Computed values

Calculations on scheelite-type lead tungstate (space group I41/a, No. 88) with r2SCAN meta-GGA yield a volume per atom of 15.1 Å³/atom. Measurements on it find a volume of 14.89 Å³/atom (diffraction).
Calculations on NiIr4ZnGa2 (space group P4/mmm) with r2SCAN meta-GGA yield an ε1 at 633 nm of 2.3 and an absorptive part ε2 of the complex permittivity for 633 nm light of 23.
With r2SCAN+rVV10, we obtain for AgTe2Se (space group I4/mmm, No. 139) a CIE L* of 95, a CIE a* of -4, a CIELAB b* of 11 and a chroma in the CIE L*a*b* colour space of 12.
With r2SCAN+rVV10, we obtain for Rb3KO2 (space group C2/m) a formation energy relative to the convex hull of 7 meV atom⁻¹, a cohesion energy of 2.66 eV atom⁻¹ and a ρ_calc of 3.77 g/cm3.
With r2SCAN+rVV10, we obtain for NaC3H2O3N3·H2O (space group P-1) a mean vibrational wavenumber of the Na sublattice of 193 1/cm, a mean vibrational wavenumber of the C sublattice of 991 1/cm, a mean vibrational wavenumber of the O sublattice of 475 1/cm, a mean vibrational wavenumber of the N sublattice of 745 1/cm and a mean vibrational wavenumber of the H sublattice of 1711 1/cm.
With r2SCAN meta-GGA, we obtain for CaLaCuIn (space group F-43m, No. 216) a formation energy from the elements of -0.33 eV atom⁻¹.
With mTASK, we obtain for ZrIn2Ga (space group I4/mmm, No. 139) a N(E) within ~0.2 eV of EF of 0.247 states/eV per atom and a mean Fermi velocity ⟨vF⟩ of 8.908 10⁵ m/s.
With r2SCAN meta-GGA, we obtain for LaAuSn (space group F-43m, No. 216) a C11 of 128 GPa, a C12 of 49.1 GPa and a C44 of 25.6 GPa.
With r2SCAN meta-GGA, we obtain for a (011) slab of Rb2BiMoO4(PO4) (space group Ibca, No. 73) (Rb-terminated, with BiO beneath, from the bulk band edges) a surface ionization potential (IP) of 5.50 eV.
With r2SCAN+U, we obtain for Mg2NbMoO6 (space group R3, No. 146) a formation energy from the elements of -2.77 eV atom⁻¹.
With HSE06 hybrid DFT, we obtain for C16H17NO (space group P21) a theoretical band-gap energy of 5.01 eV.
Calculations on Ca4RhAu3 (space group R-3m, No. 166) with r2SCAN meta-GGA yield an ε1 at 633 nm of -13 and an absorptive part ε2 of the complex permittivity for 633 nm light of 12.
With r2SCAN meta-GGA, we obtain for La2In2Si (space group Cmcm) a NN In–Si separation of 2.66 Å, a dNN(In–In) of 2.76 Å, a NN La–Si separation of 3.18 Å and a NN La–In separation of 3.33 Å.
Calculations on Ca2NiRhGa (space group Imm2) with r2SCAN meta-GGA yield a bulk modulus of 73 GPa.
With r2SCAN with HSE06 band edges, we obtain for the point defect V(Ge) in pyrite-type GeN2 (μi fixed by the host's decomposition phases) a midgap formation energy of 3.47 eV.
Calculations on YNiGe3 (space group Cmmm, No. 65) with revPBE yield a volume per atom of 18.6 Å³/atom.
Calculations on C4H11NO6P2 (space group P-1, No. 2) with r2SCAN+rVV10 yield a volume per atom of 8.4 Å³/atom. Experiment gives C4H11NO6P2 (P-1) a volume of 8.68 Å³/atom (150 K, diffraction).
With r2SCAN+rVV10, we obtain for Rb2LaPuSe4 (space group P2/m) a formation energy relative to the convex hull of 0.0 meV atom⁻¹, a cohesion energy of 4.50 eV atom⁻¹, a ρ_calc of 5.52 g/cm3 and an E_form (SOC) of -1.942 eV atom⁻¹.
Calculations on Ag5IO6 (silver orthoperiodate) (space group R-3c, No. 167) with DFT-LDA yield a formation energy from the elements of -0.33 eV atom⁻¹.
Calculations on WCr3 (space group Cmcm, No. 63) with r2SCAN meta-GGA yield a total magnetic moment per atom of 0.01 μ_B/atom.
With r2SCAN meta-GGA, we obtain for Zn3GaRhO6 (space group R3m, No. 160) an rms thermal displacement of O atoms parallel to c at 298 K of 0.077 Å and an rms displacement of O perpendicular to c at 298 K of 0.075 Å.
Calculations on RbKBi2F8 (space group C2/m, No. 12) with r2SCAN+D3(BJ) (remark: doubtful) yield a me* of 1.31 m0.
Calculations on CdPb4Se5 (space group I4/mmm) with r2SCAN meta-GGA yield an elastic constant C13 of 14.12 GPa, an elastic constant C33 of 111.1 GPa, an elastic constant C44 of 13.36 GPa, a ν_VRH of 0.274, a polycrystalline longitudinal sound velocity of 3.205 km s⁻¹ and a transverse elastic wave velocity in the polycrystal of 1.787 km s⁻¹.
With HSE06 hybrid DFT, we obtain for the point defect Te(Al) in amorphous Al–N (50 at.% Al and 50 at.% N) (remark: this method failed its lab check in oxides; a learned potential made the glass) a σ of ε(+2/+1) − E_VBM over sites of 0.31 eV and a σ of ε(+1/0) − E_VBM over sites of 0.42 eV.